Computed values

NbSiAs [P4/nmm], -2% biaxial strain in the (110) plane
functional: DFT-r2SCAN
volume: 15.7 Å³/atom
measured: unstrained NbSiAs (P4/nmm): volume = 16.04 Å³/atom (diffraction)

AuCu2Zn [I-4m2]
functional: LAK
volume: 14.4 Å³/atom

Ti3Pt4Sb4 [I-42m]
functional: DFT-r2SCAN
volume: 21.3 Å³/atom

MgYAg2 [P4/mmm]
functional: HSEsol
volume: 20.8 Å³/atom

BaCuSi [P4/nmm]
functional: r²SCAN+rVV10
volume: 27.8 Å³/atom

YPdAl3 [P2_1/m]
functional: DFT-r2SCAN
volume: 18.7 Å³/atom

Sr3CaHf4O12 [Pm]
functional: DFT-r2SCAN
volume: 13.4 Å³/atom

Ag2SiS3 [P2_1/c]
functional: r²SCAN+rVV10
volume: 20.9 Å³/atom

Nb4AlC2 [P6_3/mmc]
functional: DFT-r2SCAN
volume: 14.4 Å³/atom

ZrSnO4 [Cmmm]
functional: r²SCAN+rVV10
volume: 12.4 Å³/atom

VGeO4 [I-4]
functional: DFT (LDA)
volume: 15.6 Å³/atom

In2Ga2STe3 [P3m1], +1.5% (0001) biaxial strain
functional: HSE06+D3(BJ)
volume: 29.6 Å³/atom